{"compound": "orthorhombic La₂TiO₅", "method": "self-consistent phonons (a learned potential corrected by r2SCAN, on DFT's structure as the potential relaxed it when warm)", "vibrational free energy at 300 K from SCPH with an r2SCAN-corrected potential [meV/atom]": 27.4, "SCPH volume V at T = 300 K with an interatomic potential corrected to the r2SCAN level [Å³ per atom]": 15.63, "SCPH anharmonicity parameter σ at T = 300 K with an interatomic potential corrected to the r2SCAN level": 0.235, "experiment": "volume 15.32 Å³/atom (diffraction)"}